DFT results

[r2SCAN+rVV10] Ta0.61Sr0.39Ox glass (remark: a learned potential made the glass): minimum thermal conductivity at room temperature (Cahill-Pohl model) = 0.69 W/m·K, high-T Cahill-Watson-Pohl minimum thermal conductivity = 0.74 W/m·K, P-wave velocity VP = 3.97 km/s, transverse elastic wave velocity = 2.02 km/s
[WC] ZrNbN2 in P-6, #174, in the ZrWN2 lattice: calculated band gap = 0.00 eV
[r2SCAN+rVV10] ZnMn2O8 in P-3, #147: elastic stiffness constant C11 = 55.5 GPa, elastic stiffness constant C12 = 1.7 GPa, elastic stiffness constant C13 = 17.6 GPa, elastic stiffness constant C33 = 38.4 GPa, elastic stiffness constant C44 = 19.9 GPa, elastic stiffness constant C14 = -6.8 GPa
[r2SCAN+rVV10] dehydroxylated pyrophyllite (Al2Si4O11) in P-1, #2: NN Si–O separation = 1.61 Å, NN Al–O separation = 1.67 Å
[r²SCAN] CuCdVO4 in Cmcm, #63: constant-volume specific heat (Cv, 298 K) = 0.473 J g⁻¹ K⁻¹
[HSE] Zn2BeO3 in Imm2, #44, substitutional Al on the Zn site: donor level (+/0) above Ev = 3.52 eV, donor level (+/0) below Ec = 0.06 eV
[HSE] CaCoSnO4 in Imma: optical permittivity ε_opt = 3.52, refractive index = 1.88, Δn = 0.071, reflectivity below the band gap = 0.093, clamped-ion polarisability = 10.1 Å³ per formula unit
[r²SCAN] RbHgClF2 in P4/mmm, #123: me* (∥ ab) = 0.35 m0, electron mass parallel to the c-axis = 0.23 m0
[r²SCAN] La2Ag2Au in Amm2: ε1 at 633 nm = -7.7, imaginary part of the dielectric function at 633 nm = 9.5
[revTPSS] Zr7AlN2 in Fm-3m, #225 (remark: doubtful: it includes the strain energy of another functional's geometry): E_f = -0.85 eV per atom
[HSE] tetragonal rutile SnO2, substitutional N on the O site (remark: N_O(+4) may not be converged; the host may rearrange around N_O(+4)): transition level (4+/0) above Ev = 0.78 eV, transition level (4+/0) below Ec = 2.07 eV
[r2SCAN with HSE06 band edges] SrMoO4 in P21/c, Ho on Sr's site: number of unpaired spins in the +1 charge state (4f electrons not counted) = 0.00, number of unpaired spins in the 0 charge state (4f electrons not counted) = 1, number of unpaired spins in the -1 charge state (4f electrons not counted) = 0.00
[r²SCAN] monoclinic ZrO2, substitutional Ru on the Zr site, 1 out of 8: calculated energy separation between the highest filled and lowest empty states = 0.546 eV
[r²SCAN] V2GaN in P63/mmc (remark: The state that began with all its spins parallel has lost its moments, and lies 10 meV per spin above this order in r2SCAN, which is far less than parallel spins do in the model. So its spins don't follow the model, and none of these values can be relied on): mean V spin magnetic moment including the spin polarization it induces = 0.94 μ_B
[r2SCAN+U] Bi2CuRuO6 in P2_1/c, #14: Bader partial charge averaged over Bi sites = 2.00 e, Bader partial charge averaged over Cu sites = 0.83 e, Bader partial charge averaged over Ru sites = 1.98 e, Bader partial charge averaged over O sites = -1.14 e
[r²SCAN] Zr2NiAu in Amm2, #38: NN Zr–Ni separation = 2.70 Å, NN Ni–Au separation = 2.73 Å
[r²SCAN] LaPdCu4 in P-6m2: ε1 at 633 nm = -4.2, imaginary part of the dielectric function at 633 nm = 12
[r²SCAN] Hf3NbNi2 in Fmm2: lowest q = 0 optical phonon frequency ν_opt (minus sign if imaginary) = 99.29 1/cm
[r²SCAN] ZnV2O6 in Amm2, #38, (001) in-plane biaxial strain of -1% (remark: without LO-TO splitting): highest-frequency Γ mode without LO–TO splitting = 1076 1/cm; vs observed: unstrained ZnV2O6 (C2/m): highest zone-centre phonon = 914 cm⁻¹ (powder, Raman)
[r2SCAN+U] InWO4 in Cmmm, #65, T = 600 K: lattice thermal conductivity along the a axis = 10 W/m·K, phonon thermal conductivity along b = 7.9 W/m·K, LTC along the c-axis = 18 W/m·K
[r2SCAN+rVV10] tungstenite (WS2) in P6_3/mmc, #194, T = 300 K: median vg (heat carriers, highest-κ direction) = 2.5 km/s, median phonon lifetime (heat-carrying modes, κ_max direction) = 73 ps
[r²SCAN] Na4PdPtH4 in P4/mmm: electronic density of states at the Fermi level N(EF) = 0.058 per eV per atom
[r²SCAN] Cs2La2Ti3O10 in Fmm2, #42: E_f = -3.28 eV per atom
[r2SCAN+U] MnIn2VCl6 in P-1, #2: magnetization M = 0.80 Bohr magnetons per atom